DFT results

KMn2PS (space group Cmcm)
functional: r²SCAN+rVV10
calculated smallest valence-to-conduction band separation at the same k-point: 1.15 eV

Li1 O2 V1 (space group No. 12)
functional: r²SCAN+U
calculated smallest valence-to-conduction band separation at the same k-point: 1.46 eV

NiSiO3 (space group R-3)
functional: r2SCAN
calculated smallest valence-to-conduction band separation at the same k-point: 2.85 eV

B1 Mg2 O5 Sc1 (space group No. 10)
functional: HSE06
calculated smallest valence-to-conduction band separation at the same k-point: 3.36 eV

zavaritskite (bismuth oxyfluoride) (space group No. 129)
functional: HSE06
calculated smallest valence-to-conduction band separation at the same k-point: 4.52 eV
density: 9.29 g/cc
energy relative to the most stable decomposition products: 7 meV/atom
measured: band gap 3.64 eV (optical gap), density 9 g/cm³ (zavaritskite, measured specific gravity)

Ca2 K1 O4 Y1 (space group No. 65)
functional: HSE06
calculated smallest valence-to-conduction band separation at the same k-point: 5.31 eV

Fe1 Mn2 O6 Sb1 (space group No. 146)
functional: r²SCAN+U
calculated smallest valence-to-conduction band separation at the same k-point: 1.61 eV

Ba1 Mg2 Sb2 (space group No. 62)
functional: HSE06
calculated smallest valence-to-conduction band separation at the same k-point: 1.28 eV

Ba2SmTaO6 (space group Pn-3)
functional: HSE06
remark: 4f levels left out
calculated smallest valence-to-conduction band separation at the same k-point: 4.96 eV

Bi1 Cs1 O7 Ta2 (space group No. 38)
functional: HSE06
calculated smallest valence-to-conduction band separation at the same k-point: 5.10 eV

strontium azide (space group No. 141)
functional: r2SCAN
calculated smallest valence-to-conduction band separation at the same k-point: 4.27 eV

Au1 Br2 Cs1 (space group No. 140)
functional: r²SCAN+rVV10
calculated smallest valence-to-conduction band separation at the same k-point: 3.76 eV

B2 C2 Ca1 (space group No. 60)
functional: HSE06
calculated smallest valence-to-conduction band separation at the same k-point: 0.77 eV

Ag1 Te2 Y1 (space group No. 113)
functional: HSE06
calculated smallest valence-to-conduction band separation at the same k-point: 1.51 eV

monoclinic barium bismuthate (space group No. 12)
functional: HSE06
calculated smallest valence-to-conduction band separation at the same k-point: 1.78 eV

In2SiCl6 (space group Fm-3m)
functional: r²SCAN+rVV10
calculated smallest valence-to-conduction band separation at the same k-point: 3.18 eV

Ag9 Au4 Li3 Te8 (space group No. 146)
functional: HSE06
calculated smallest valence-to-conduction band separation at the same k-point: 0.99 eV
calculated band gap including spin-orbit coupling: 0.73 eV

sodium bismuth fluoride (space group No. 143)
functional: rev-vdW-DF2
calculated smallest valence-to-conduction band separation at the same k-point: 5.14 eV

Br6 Ru1 Sn2 (space group No. 148)
functional: vdW-DF-cx
calculated smallest valence-to-conduction band separation at the same k-point: 1.32 eV

BaAuBO3 (space group C2/m)
functional: r2SCAN
calculated smallest valence-to-conduction band separation at the same k-point: 1.49 eV

Cs3BiF6 (space group Fm-3m)
functional: HSE06
calculated smallest valence-to-conduction band separation at the same k-point: 6.06 eV

Ag1 Co1 S2 (space group No. 166)
functional: HSE06
calculated smallest valence-to-conduction band separation at the same k-point: 2.48 eV

Cd4 K1 O12 V3 (space group No. 15)
functional: HSE06
calculated smallest valence-to-conduction band separation at the same k-point: 4.11 eV

PbBi2O6 (space group P312)
functional: r²SCAN+rVV10
calculated smallest valence-to-conduction band separation at the same k-point: 1.32 eV